Simulation summary

- cubic K2Sn2O3: r²SCAN atomic volume 20.9 Å^3/atom [experiment: K2Sn2O3 (R-3m): volume = 21.28 Å³/atom (diffraction)]
- ordered GeS1.5Se0.5 (Pm): r2SCAN+rVV10 atomic volume 20.6 Å^3/atom
- SnCl3Br (Pmn2_1), at 3 GPa: rVV10 atomic volume 26.7 Å^3/atom
- MnCd (Pm-3m): r²SCAN atomic volume 18.2 Å^3/atom